At the DFT (r2SCAN) level, the B–F complex (B$_\text{C}$–F$_\text{i}$) in 4H-SiC shows a metastable acceptor level (−/0) above E$_v$ of 2.39 eV and a metastable double acceptor level (2−/−) above E$_v$ of 1.09 eV.
According to DFT (r2SCAN), Ir$_3$Zn$_8$ (C2/m) has an elastic stiffness constant C$_{44}$ of 119 GPa, an elastic stiffness constant C$_{55}$ of 65.6 GPa, an elastic stiffness constant C$_{66}$ of 104 GPa, an elastic stiffness constant C$_{15}$ of 35.6 GPa, an elastic stiffness constant C$_{25}$ of -10.5 GPa and an elastic stiffness constant C$_{35}$ of -26.4 GPa.
According to DFT (LDA), ScTiPd$_3$Au$_4$ (Cm) has a volume per atom of 16 Å³/atom.
At the r2SCAN+U level, LaTiSi2O7 (C2) shows an on-site magnetic moment m_Ti of 0.71 μ_B.
At the r2SCAN+SOC level, electron carriers in ordered Sr$_{0.5}$Ca$_{0.5}$HfO$_3$ (Imm2) shows a S (300 K, doping 1e+18 cm⁻³) of -463 uV/K, a S (300 K, doping 1e+19 cm⁻³) of -268 uV/K, a S (300 K, doping 1e+20 cm⁻³) of -103 uV/K and a S (300 K, doping 1e+21 cm⁻³) of -35 uV/K.
According to r2SCAN with HSE06's shift, Al$_{0.61}$Si$_{0.39}$O$_{1.695}$ glass (remark: a learned potential made the glass) has a calculated Tauc optical gap of 6.058 eV and a real part of the refractive index at 633 nm of 1.575.
According to r2SCAN+U shifted to the HSE06 gap, MnFe2F8 (I-42m) has a photon energy hν at the 1 per micron onset of direct absorption of 3.49 eV, a calculated absorption threshold measured from the band-gap energy of 0.01 eV, a photon energy hν at the 10 per micron onset of direct absorption of 3.96 eV, an α at 589 nm (direct transitions only) of 0.00 per μm and an ideal solar cell efficiency for a 0.5 μm thick absorber with direct absorption only of 0.7 %.
At the r2SCAN+rVV10 level, CdAs$_2$ (2 1 1) (I4$_1$22) (remark: may be polar) shows a specific surface energy of 0.8 J/m^2.
According to DFT (r2SCAN), the Mössbauer signal from 119Sn nuclei in Pr$_3$Co$_4$Sn$_{13}$ (Pm$\bar{3}$n) has an average isomer shift relative to CaSnO$_3$ or SnO$_2$ of 2.17 mm/s.
At the DFT (r2SCAN) level, Mn$_2$Au (0 0 1) (I4/mmm) (half a plane of Au termination above Mn) shows a magnetization integrated within the sphere around each topmost Mn atom of 4.18 μ_B.
According to hybrid DFT (HSE06), a neutral Se vacancy defect (next to 1 Ca and 2 Th) in Rb$_2$CaThSe$_4$ (P2/m) (calculated in a cell of 32 atoms) has a calculated largest gap near E$_F$ of 2.140 eV and a calculated occupied-unoccupied gap of 0.573 eV.
At the DFT (r2SCAN) level, BaZn$_2$F$_6$ (P$\bar{3}$1m) shows an average Ba Bader charge of 1.77 e, an average Zn Bader charge of 1.51 e and an average F Bader charge of -0.80 e.
At the DFT (r2SCAN) level, InGaAl4P2As4 (Cm) ((100) biaxial strain, ε = +1%) shows a volume per atom of 23 Å³/atom.
According to DFT (PBEsol), Fe$_6$MnPdB$_4$ (Amm2) has a volume per atom of 9 Å³/atom.
At the DFT (r2SCAN) level, Ca2NiZn3Ga4 (P-4m2) shows an ε′(633 nm) of -13 and an imaginary part of the dielectric function at 633 nm of 16.
Experimentally, MnSe (F-43m) has a band gap of 3.4 eV (film). At the hybrid DFT (HSE06) level, beta-MnSe shows a calculated direct gap E$_g$^dir of 3.22 eV.
At the MGGAC level, SbGa$_3$P$_2$As$_2$ (P3m1) (pressurized to 4 GPa) shows a density of states within about 0.2 eV of the Fermi energy of 0.251 states/eV per atom.
According to MACE-MPA-0 (machine-learned potential), Zr$_3$NiO (Cmcm) (+2% biaxial strain in (001), no Poisson relaxation) has a lowest optical phonon frequency at Γ (imaginary shown as negative) of 50.90 cm-1.
At the hybrid DFT (HSE06) level, Cu2CoSn (F-43m) (remark: doubtful: it includes the strain energy of another functional's geometry) shows an E$_{form}$ of 0.3 eV/atom.
At the DFT (r2SCAN) level, Li$_4$TiIrO$_6$ (C2) shows a distance between the nearest titanium and oxygen atoms of 1.96 Å, a distance between the nearest iridium and oxygen atoms of 2.00 Å and a distance between the nearest lithium and oxygen atoms of 2.05 Å.
At the hybrid DFT (HSE06) level, ordered Al$_{1.5}$Ga$_{0.5}$SbBi (Fmm2) (-2% [010] uniaxial strain) shows a calculated smallest valence-to-conduction band gap at the same k-point of 0.711 eV, a strain energy of 3.113 meV atom⁻¹ and a uniaxial stress σ (positive in tension) of -1.645 GPa.
At the r2SCAN+U+rVV10 level, ordered CuI$_{0.5}$Cl$_{1.5}$ (Pm) shows a ΔE$_{hull}$ of 36 meV atom⁻¹, a D$_{calc}$ of 4.15 g cm⁻³ and a formation energy per atom including spin-orbit coupling of -0.593 eV/atom.
According to r2SCAN+U, LiPbMnCl$_6$ (P$\bar{3}$1c) has a 6s-projected local density of states at the Fermi level per eV per lead atom of 0.052, a 6p-projected local density of states at the Fermi level per eV per lead atom of 0.052, a 3d-projected local density of states at the Fermi level per eV per manganese atom of 1.02 and a 3p-projected local density of states at the Fermi level per eV per chlorine atom of 0.38.
At the r2SCAN+rVV10 level, TiAsSe4 (C2/m) shows an average Ti Bader charge of 1.71 e, an average As Bader charge of 0.66 e and an average Se Bader charge of -0.59 e.
According to r2SCAN+U, Pb$_8$MnSi$_6$O$_{21}$ (R$\bar{3}$c) has an effective density of states for holes at room temperature of 5.8e+20 per cm³, a ΔE to next VB (same spin) of 0.00 eV and an E$_{VBM}$ − E$_{VBM}$(opposite spin) of 0.63 eV.
According to hybrid DFT (HSE06), the In–Co complex (In$_\text{Si}$–Co$_\text{i}$) in Si has a binding energy E$_b$ (energy cost of separating the pair) for (In$_\text{Si}$–Co$_\text{i}$)[0] from In$_\text{Si}$[−] + Co$_\text{i}$[+] of 0.53 eV.
According to DFT (r2SCAN), Sr$_5$Ga$_3$ (I4/mcm) has a K$_0$ of 26 GPa.
According to DFT (r2SCAN), Ba$_2$PdAgAl$_6$ (R$\bar{3}$m) has an ε′(633 nm) of 2.0 and an imaginary part of the dielectric function at 633 nm of 24.
According to DFT (r2SCAN), YCoSi$_3$ (Cmmm) has a bare plasma frequency ω$_{pl}$ of 3.74 eV, a r.m.s. Fermi speed of 4.11 ×10⁵ m/s, an electrical resistivity times electron MFP of 15.9 ×10⁻¹⁶ Ω m², a ħω_p,min of 2.77 eV, a plasma frequency along the direction where it is highest of 4.30 eV and a resistivity × MFP along the best axis of 12.2 ×10⁻¹⁶ Ω m².
According to hybrid DFT (HSE06), the N–Cu complex (N$_\text{O}$–Cu$_\text{i}$) in alpha-Al$_2$O$_3$ (R$\bar{3}$c) (remark: N_O–Cu_i(+5) may not be converged) has a transition level (3+/5+) above E$_v$ of 0.14 eV and a transition level (3+/5+) below E$_c$ of 7.97 eV.
At the DFT (r2SCAN) level, BaIn (Cmcm) shows a small-sphere absorption in water over the 400–700 nm range of 16 μm²/μm³ and a small-sphere absorption in water over the 700–1350 nm range of 5.1 μm²/μm³.
At the r2SCAN+rVV10 level, Re$_3$As$_7$ (2 1 1) (Im$\bar{3}$m) shows a specific surface energy of 1.1 J/m^2.